Experimentally, SrAgAs (P63/mmc) has a volume of 24.55 Å³/atom (diffraction). SrAgAs in P63/mmc was studied in r²SCAN, where its mean linear thermal expansion at 300 K equals 15.6 ppm/K, its fully quasi harmonic thermal expansion at 300 K equals 17.1 ppm/K, its mean Gruneisen parameter at 300 K equals 1.49, its thermal pressure at 300 K equals 2.4 MPa/K, its zero point swelling equals 0.40 % of volume and its volume at 300 K equals 25.27 Å³/atom.
Within r²SCAN, orthorhombic LaNiSn₂ in Cmcm, no. 63 is found to have a mean linear thermal expansion at 300 K of 11.9 ppm/K, a mean linear thermal expansion from 300 to 1000 K of 12.4 ppm/K, a fully quasi harmonic thermal expansion at 300 K of 12.8 ppm/K, an electrons part of thermal expansion of 0.1 ppm/K, a mean Gruneisen parameter at 300 K of 1.68 and a thermal pressure at 300 K of 2.9 MPa/K.
In the lab, GdScO3 (Pnma) shows a linear thermal expansion coefficient of 10.9 10⁻⁶/K (orthorhombic perovskite, single crystal). Within r²SCAN, perovskite gadolinium scandate is found to have a mean linear thermal expansion at 300 K of 7.6 ppm/K, a mean linear thermal expansion from 300 to 1000 K of 8.8 ppm/K, a fully quasi harmonic thermal expansion at 300 K of 7.8 ppm/K, a mean Gruneisen parameter at 300 K of 1.48, a thermal pressure at 300 K of 3.9 MPa/K and a zero point swelling of 0.65 % of volume.